Calculated properties

According to r²SCAN+rVV10, AgBi2O3F [P21/m] has a 50 K vibrational entropy of 35.0 J/(mol K), a 100 K vibrational entropy of 84.0 J/(mol K), a 200 K vibrational entropy of 163.8 J/(mol K), a 298 K vibrational entropy of 221.2 J/(mol K), a 600 K vibrational entropy of 335.3 J/(mol K) and a 1000 K vibrational entropy of 422.1 J/(mol K). At the PBEsol level, zinc-blende SiGe shows a mean linear expansion coefficient α at 300 K of 4.185 ppm/K, an average Grüneisen parameter at 300 K of 0.605, a C_p(300 K) of 43.18 J/(mol K) and an entropy at 298.15 K of 51.26 J/(mol K). According to r2SCAN, ScNiSn2 [Cmcm] has an energy above hull (E_hull) of 173 meV/atom, a cohesive energy per atom of 4.11 eV/atom, a N(E_F) of 0.42 per eV per atom, a bare linear specific-heat coefficient γ_b of 3.92 mJ/(mol K²), a D_calc of 6.84 g/cc and a formation energy with SOC of -0.312 eV/atom. According to r2SCAN, Sr3NiGa2 [Pnma] has an energy above hull (E_hull) of 68 meV/atom, a cohesive energy per atom of 2.93 eV/atom, a N(E_F) of 0.87 per eV per atom, a bare linear specific-heat coefficient γ_b of 12.36 mJ/(mol K²) and a D_calc of 4.27 g/cc. At the r2SCAN level, Ta6Mo5Pt [Immm] shows an energy above hull (E_hull) of 0.0 meV/atom, a cohesive energy per atom of 7.11 eV/atom, a N(E_F) of 0.45 per eV per atom, a bare linear specific-heat coefficient γ_b of 12.7 mJ/(mol K²), a D_calc of 14.68 g/cc and a formation energy with SOC of -0.322 eV/atom. According to r2SCAN, Sc3Mn2RuGe3 [Amm2] has an energy above hull (E_hull) of 0.0 meV/atom, a cohesive energy per atom of 4.80 eV/atom, a N(E_F) of 0.54 per eV per atom, a bare linear specific-heat coefficient γ_b of 11.52 mJ/(mol K²) and a D_calc of 6.11 g/cc. At the r2SCAN level, Zr4AuC2Bi [P-6m2] shows an energy above hull (E_hull) of 50 meV/atom, a cohesive energy per atom of 6.21 eV/atom, a N(E_F) of 0.63 per eV per atom, a bare linear specific-heat coefficient γ_b of 11.84 mJ/(mol K²), a D_calc of 9.23 g/cc and a formation energy with SOC of -0.751 eV/atom. At the r2SCAN level, NiCu4 [I4/mmm] shows an energy above hull (E_hull) of 23 meV/atom, a cohesive energy per atom of 4.02 eV/atom, a N(E_F) of 0.46 per eV per atom, a bare linear specific-heat coefficient γ_b of 5.45 mJ/(mol K²) and a D_calc of 9.28 g/cc. According to r2SCAN, Hf2MoRu5B2 [P4/mbm] has an energy above hull (E_hull) of 0.0 meV/atom, a cohesive energy per atom of 6.85 eV/atom, a N(E_F) of 0.22 per eV per atom, a bare linear specific-heat coefficient γ_b of 5.2 mJ/(mol K²), a D_calc of 12.08 g/cc and a formation energy with SOC of -0.627 eV/atom. According to r2SCAN, La12Co5Bi [Immm] has an energy above hull (E_hull) of 57 meV/atom, a cohesive energy per atom of 4.21 eV/atom, a N(E_F) of 0.79 per eV per atom, a bare linear specific-heat coefficient γ_b of 33.5 mJ/(mol K²), a D_calc of 6.91 g/cc and a formation energy with SOC of -0.146 eV/atom. According to r2SCAN, Zn3Al9S16 [R3m] has an energy above hull (E_hull) of 31 meV/atom, a cohesive energy per atom of 4.17 eV/atom, a N(E_F) of 0.11 per eV per atom, a bare linear specific-heat coefficient γ_b of 7.3 mJ/(mol K²) and a D_calc of 3.14 g/cc. According to PBEsol+DMFT, a 2D form of CoTe [P4/nmm] (2 layers) has a Sommerfeld constant of 8.320 mJ/(mol K²). At the PET-OMAD-S (machine-learned potential) level, pyrite-type RuS2 [Pa-3] (at 9 GPa) shows a lowest zone-centre optic mode frequency (negative when imaginary) of 180.2 cm-1, a mean linear expansion coefficient α at 300 K of 5.564 ppm/K, an average Grüneisen parameter at 300 K of 1.522, a C_p(300 K) of 61.41 J/(mol K) and an entropy at 298.15 K of 53.82 J/(mol K). Experimentally, RuS2 (Pa-3) at ambient pressure has a heat capacity of 60.81 J/(mol K) (powder, 298.15 K, adiabatic calorimetry) and a standard entropy of 56.04 J/(mol K) (powder, 298.15 K, adiabatic calorimetry). According to PBEsol+DMFT, Pd5ZnBi [P4/mmm] (+1% biaxial strain in the (001) plane) has a Sommerfeld constant of 4.697 mJ/(mol K²). According to r2SCAN, PrOs4P12 [Im-3] (remark: 4f levels left out) has an energy above hull (E_hull) of 11 meV/atom, a N(E_F) of 0.28 per eV per atom, a bare linear specific-heat coefficient γ_b of 11.2 mJ/(mol K²), a D_calc of 7.94 g/cc and a formation energy with SOC of -0.674 eV/atom. In the lab, PrOs4P12 (Im-3) shows a Sommerfeld coefficient of 56.4 mJ/(mol K²) (filled skutterudite, specific heat). At the r2SCAN level, BaLaGe2 [Cmcm] shows an energy above hull (E_hull) of 1 meV/atom, a cohesive energy per atom of 4.26 eV/atom, a N(E_F) of 0.25 per eV per atom, a bare linear specific-heat coefficient γ_b of 2.32 mJ/(mol K²) and a D_calc of 5.72 g/cc. At the PBEsol+DMFT level, TiCoAl [P-62m] shows a Sommerfeld constant of 7.743 mJ/(mol K²). According to r2SCAN, LaCoRh2B [P4/mmm] has an energy above hull (E_hull) of 118 meV/atom, a cohesive energy per atom of 5.64 eV/atom, a N(E_F) of 0.28 per eV per atom, a bare linear specific-heat coefficient γ_b of 3.35 mJ/(mol K²) and a D_calc of 9.25 g/cc. At the r2SCAN level, ZrCo3 [R-3m] shows an energy above hull (E_hull) of 49 meV/atom, a cohesive energy per atom of 5.13 eV/atom, a N(E_F) of 1.05 per eV per atom, a bare linear specific-heat coefficient γ_b of 9.88 mJ/(mol K²) and a D_calc of 8.33 g/cc. At the r2SCAN level, Cs2In3 [I4/mmm] shows an energy above hull (E_hull) of 0.0 meV/atom, a cohesive energy per atom of 2.02 eV/atom, a N(E_F) of 0.03 per eV per atom, a bare linear specific-heat coefficient γ_b of 0.35 mJ/(mol K²) and a D_calc of 4.97 g/cc. According to a learned potential, quasi-harmonic to first order, at constant pressure, without any electrons' part, on a structure that the potential relaxed and DFT didn't, Cu2SiS3 [Cc] has a constant-pressure heat capacity at 300 K from a machine-learning potential of 130.8 J/(mol K). At the r2SCAN level, Sr2Pd5Zn4 [Fmmm] shows an energy above hull (E_hull) of 34 meV/atom, a cohesive energy per atom of 3.34 eV/atom, a N(E_F) of 0.35 per eV per atom, a bare linear specific-heat coefficient γ_b of 9.1 mJ/(mol K²) and a D_calc of 7.51 g/cc. According to r2SCAN, LaMg16Al12 [R3m] has an energy above hull (E_hull) of 18 meV/atom, a cohesive energy per atom of 2.63 eV/atom, a N(E_F) of 0.30 per eV per atom, a bare linear specific-heat coefficient γ_b of 20.6 mJ/(mol K²) and a D_calc of 2.41 g/cc. At the r2SCAN level, CuV4Se8 [F-43m] shows an energy above hull (E_hull) of 9 meV/atom, a cohesive energy per atom of 4.12 eV/atom, a N(E_F) of 0.57 per eV per atom, a bare linear specific-heat coefficient γ_b of 17.4 mJ/(mol K²) and a D_calc of 5.66 g/cc.